Calculated properties

ScMn₄Al₈ [I4/mmm] was studied in r2SCAN, where its volumetric mass density equals 4.11 g cm⁻³, its E_hull (compound itself excluded from the hull) equals 17 meV atom⁻¹, its atomisation energy per atom equals 3.86 eV per atom and its electronic density of states at the Fermi level N(EF) equals 0.28 per eV per atom.
Within r2SCAN, Nb3Fe8In [P3m1] is found to have an In 5p orbital occupancy per atom of 2.7 and a DOS-weighted average of E − EF over occupied In 5p states of -3.55 eV.
Within r2SCAN with HSE06 band edges, a Sn antisite on the Sr site in perovskite strontium stannate [Pnma] (remark: further charges may be stable) is found to have an ε(2+/0) − Ev of 2.42 eV and an Ec − ε(2+/0) of 1.11 eV.
ScMgPd₆ [P4/mmm] was studied in r2SCAN, where its formation enthalpy equals -0.7 eV per atom.
zinc germanium arsenide (ZnGeAs₂) [R3m] was studied in CHGNet 0.3.0 (machine-learned potential), where its mean atomic volume equals 24 Å³/atom. Experimentally, ZnGeAs2 (I-42d) has a volume of 22.40 Å³/atom (diffraction).
Within r2SCAN with HSE06 band edges, a Hf self-interstitial in HZO (HfZrO₄) [Cmmm] (growth conditions giving the lowest defect formation energy) (remark: further charges may be stable) is found to have a formation energy (charge +4, Fermi level at VBM) of -12.57 eV, a formation energy (charge +3, Fermi level at VBM) of -8.73 eV and a formation energy (charge +2, Fermi level at VBM) of -4.92 eV.
KNaGeO3 [Pna21] was studied in r2SCAN, where its Bader volume averaged over K sites equals 19.1 Å^3, its Bader volume averaged over Na sites equals 8.5 Å^3, its Bader volume averaged over Ge sites equals 8.1 Å^3 and its Bader volume averaged over O sites equals 17.2 Å^3.
cubic La2O3 [Ia-3] was studied in LAK, where its formation enthalpy equals -3.7 eV per atom. In the lab, La2O3 (P-3m1) shows a formation enthalpy of -428.5 kcal/mol (298 K).
H₂SeO₃ [P2₁2₁2₁] was studied in r2SCAN+rVV10, where its E above hull equals 0.0 meV atom⁻¹, its atomisation energy per atom equals 3.57 eV per atom and its volumetric mass density equals 3.27 g cm⁻³. When H2SeO3 (P212121) is measured, the density is 3.01 g/cm³ (single crystal).
Within r2SCAN, NaCuZrSeS₂ [Cmcm] is found to have an a-axis hole mass mh,a of 0.23 m₀ and a c-axis hole mass mh,c of 0.73 m₀.
Within r2SCAN+rVV10 with HSE06 band edges, Si₃Ge(112) [diamond structure (110)] with a Si(110) overlayer (remark: not checked against measurements) is found to have a valence band offset of Si with respect to Si₃Ge of -0.28 eV and a conduction band offset of Si with respect to Si₃Ge of 0.01 eV. In experiments on the interface of Si with Si0.75Ge0.25, the conduction band offset is 20 meV (Si0.75Ge0.25's edge is the higher, film, SiGe compressively strained on unstrained Si, type II, heavily doped, uncertainty at least 60 meV, X-ray photoelectron spectroscopy). In experiments on the interface of Si0.75Ge0.25 with Si, the valence band offset is 0.13 eV (Si0.75Ge0.25's edge is the higher).
Within r2SCAN, CoRh₆Pt₂ [C2/m] is found to have a net magnetization of 0.44 T and a Fermi-level spin polarization of 12 %.